DFT results

When yttrium niobium vanadium selenide (Y2NbVSe8) (space group I-4) is calculated with CAM-B3LYP, the calculated electronic band gap is 3.6 eV.
When potassium barium calcium antimonide (K2BaCaSb2) (space group Pmc21) is calculated with HSE06, the calculated electronic band gap is 1.8 eV.
We ran r²SCAN on platinum germanide (Pt3Ge5) (space group Pnma) and found that its calculated electronic band gap is 0.0 eV.
We ran HISS on LaTi2Ir3 intermetallic (space group P4/mmm) and found that its calculated electronic band gap is 0.0 eV.
We ran r²SCAN+U on Ni3PaB4O12 (space group C2) and found that its calculated electronic band gap is 0.0 eV.
We ran HSE06 on gallium chromium sulfide (GaCrS3) (space group C2/c) and found that its calculated electronic band gap is 2.0 eV.
We ran HSE06+D3 on Al2Ag2Te3S (space group C2) and found that its calculated electronic band gap is 2.2 eV.
We ran HSE06 on strontium yttrium niobate (space group Pn-3) and found that its calculated electronic band gap is 4.8 eV. In experiments on Sr2YNbO6 (P21/c), the band gap is 3.9 eV (powder, diffuse reflectance).
We ran optB88-vdW on calcium lanthanum silver arsenide (CaLaAg2As2) (space group P-3m1) (lattice parameters set to CaLaPd2As2 values) and found that its calculated electronic band gap is 0.0 eV.
When NdCrO3 (space group Pnma) is calculated with HSE06 (remark: 4f levels left out), the calculated electronic band gap is 4.4 eV. As measured, it has an optical gap of 3.1 eV (at room temperature, from a Tauc plot of absorption, on a polycrystal).
We ran r²SCAN on a (110)-oriented surface of barium gallium silicide (Ba3Ga2Si4) (space group C2/m) (7.9-Å-thick slab) and found that its calculated electronic band gap is 0.0 eV.
When ZnCsSbBr6 (space group P312) is calculated with DD-r²SCANH, the calculated electronic band gap is 4.8 eV.
We ran HSE06 on NH4PO2N2H4 (space group P21/c) and found that its calculated electronic band gap is 6.3 eV.
We ran evGW0 on strontium zinc oxysulfide (space group P63mc) and found that its calculated electronic band gap is 4.6 eV.
When mercuric sulfide (space group Pnma) is calculated with DSH, the calculated electronic band gap is 2.9 eV. In the lab, HgS (red, P3121) shows a band gap of 2.07 eV.
When SrAl12O19 (space group P63/mmc) is calculated with HSE06, the calculated electronic band gap is 6.5 eV. In the lab, it shows a band gap of 7.6 eV (magnetoplumbite, approximate).
We ran PBEsol on niobium arsenide (space group P-6m2) and found that its calculated electronic band gap is 0.0 eV. Experimentally, NbAs (I41md) has a band gap of 0 eV (metallic, no gap).
We ran r²SCAN on Hf4N3 (space group R-3m) (+3% biaxial strain in the (0001) plane, other dimensions held) and found that its calculated electronic band gap is 0.0 eV.
When Mg2GeO4 (space group I-42m) is calculated with B1WC, the calculated electronic band gap is 5.1 eV. Experiment gives Mg2GeO4 (spinel, Fd-3m) an optical gap of 5.1 eV (film, spectroscopic ellipsometry).
We ran HSE06 on Zn7S3Se4 (space group Imm2) (under biaxial strain of -0.5% in the (001) plane) and found that its calculated electronic band gap is 2.6 eV.
We ran G0W0 with spin-orbit coupling on Cs4Nb4Mo3O14 (space group P-6) and found that its calculated electronic band gap is 1.9 eV.
We ran HLE17 on NdTe2 (space group P4/nmm) (on the r2SCAN+rVV10 structure) (remark: 4f levels left out) and found that its calculated electronic band gap is 0.0 eV. In the lab, it shows a band gap of 0.48 eV.
We ran r²SCAN+rVV10 on silver protactinium oxide (AgPa3O8) (space group P-3m1) and found that its calculated electronic band gap is 1.3 eV.
We ran r²SCAN on L12 PbPt3 and found that its calculated electronic band gap is 0.0 eV.